{"compound": "alpha-Si3N4", "space_group": "P31c", "method": "r2SCAN meta-GGA", "rms displacement along one axis (N, 0 K) [pm]": 4.8, "rms displacement along one axis (N, 300 K) [pm]": 5.9, "rms displacement along one axis (Si, 0 K) [pm]": 3.8, "rms displacement along one axis (Si, 300 K) [pm]": 5.0}
{"compound": "Cu3SeS2", "space_group": "Imm2", "method": "r2SCAN meta-GGA", "volume [Å³ per atom]": 18.1}
{"compound": "ZnAs2F8", "space_group": "C2/c", "method": "r²SCAN+rVV10", "mean Bader basin volume (Zn) [Å³]": 8.8, "mean Bader basin volume (As) [Å³]": 13.8, "mean Bader basin volume (F) [Å³]": 13.9}
{"compound": "AlAs0.25Sb0.75/CdS0.1875Se0.8125 on GaSb(110)", "method": "HSE06 + SOC", "hole barrier from the first layer into the second [eV]": 1.18, "calculated first layer's gap [eV]": 1.46, "calculated second layer's gap [eV]": 1.44}
{"compound": "CrMnB3", "space_group": "Cmcm", "method": "r2SCAN meta-GGA", "log moment slope with log volume": 1.84, "hydrostatic bulk modulus [GPa]": 229}
{"compound": "Au5Mg4Sb", "space_group": "P4/mmm", "method": "r2SCAN meta-GGA", "states at the Fermi level per eV per atom of its element (Au 5d)": 0.048, "states at the Fermi level per eV per atom of its element (Sb 5s)": 0.045, "states at the Fermi level per eV per atom of its element (Sb 5p)": 0.48}
{"compound": "Cs2CoCl4", "space_group": "Pnma", "method": "r²SCAN+U+rVV10", "Curie Weiss temperature [K]": -3.2}
{"compound": "Sn2TiBa3O9", "space_group": "P-3m1", "method": "HSE06 hybrid DFT", "calculated band gap [eV]": 4.43}
{"compound": "amorphous Zr77Hf23 oxynitride with 24% N", "method": "r²SCAN+rVV10", "remark": "a learned potential made the glass", "density [g/cm³]": 6.588, "Young's modulus [GPa]": 157.039, "mean coordination of the cations": 6.260, "mean bond length [Å]": 2.148, "formation energy [eV/atom]": -3.166}
{"compound": "AlZn2LiSe4", "space_group": "I-4", "method": "sX-LDA", "mean electron effective mass [electron masses]": 0.19}
{"compound": "Ba2Zn3Ga5", "space_group": "P-4m2", "method": "r2SCAN meta-GGA", "elastic constant (C11) [GPa]": 90.6, "elastic constant (C12) [GPa]": 24.3, "elastic constant (C13) [GPa]": 40.3, "elastic constant (C33) [GPa]": 80.7, "elastic constant (C44) [GPa]": 35.5, "elastic constant (C66) [GPa]": 28.8}
{"compound": "C12H4Sb2Se2", "space_group": "P-1", "method": "r²SCAN+rVV10", "volume [Å³ per atom]": 13.7}
{"compound": "Rb2KPbCl6", "space_group": "P21/c", "method": "r²SCAN+rVV10", "quadrupole coupling size (K) [MHz]": 0.879, "highest NQR line (K) [MHz]": 0.444, "field gradient Vzz (Pb) [×10²¹ V/m²]": 2.58, "field gradient's asymmetry (Pb)": 0.72}
{"compound": "Ge", "space_group": "P42/mnm", "method": "r2SCAN meta-GGA", "volume [Å³ per atom]": 26.0, "lab value": "Ge (Fd-3m): volume = 22.64 Å³/atom (298 K, diffraction)"}
{"compound": "TiPbO3", "space_group": "Imma", "method": "r2SCAN meta-GGA", "mean Bader charge (Pb) [e]": 1.45, "mean Bader charge (Ti) [e]": 2.35, "mean Bader charge (O) [e]": -1.26}
{"compound": "Sr6Nb7O21", "space_group": "R-3", "method": "PBEsol+DMFT at 600 K", "magnetic ions' share of the states at the poorer edge of the gap by DMFT, taken as 0 if there is no gap or a wide band sets it [%]": 0.00}
{"compound": "ZnPtCaSr", "space_group": "F-43m", "method": "SG4", "volume [Å³ per atom]": 23.5}
{"compound": "Hf2ZrN4", "space_group": "I-42d", "method": "the RPA on formation and cohesion (on r²SCAN's orbitals)", "cohesive energy by the RPA [eV per atom]": 7.05}
{"compound": "AgAu3CaSr", "space_group": "C2", "method": "r2SCAN meta-GGA", "mean distance from Sr to its 12 nearest neighbours [Å]": 3.344, "mean distance from Ca to its 12 nearest neighbours [Å]": 3.284}
{"compound": "ordered Sr0.75Ca0.25Al2", "space_group": "P3m1", "system": "La_Sr (next to 12 Al and 4 Sr), sublattice concentration 1/9", "method": "r2SCAN meta-GGA", "density of states within about 0.4 eV of the Fermi level [states/eV per atom]": 0.457}
{"compound": "Zn2Pb3Te5", "space_group": "I-4m2", "method": "PET-MAD-S 1.6 (machine-learned potential)", "remark": "without LO-TO splitting", "highest zone-center phonon frequency [cm⁻¹]": 180}
{"compound": "PbTe2", "space_group": "I4/mcm", "method": "N12", "lowest optical phonon at the zone centre (negative if imaginary) [cm⁻¹]": -35.52}
{"compound": "ordered CuGa0.5Al0.5Te2", "space_group": "I-42m", "method": "HSE06 + SOC", "undoped carriers of each sign (600 K) [per cm³]": 4.4e+15, "undoped carriers of each sign (900 K) [per cm³]": 1.6e+17}
{"compound": "MoLi2Se4", "space_group": "Fd-3m", "method": "evGW0@r²SCAN", "calculated smallest direct gap [eV]": 1.398}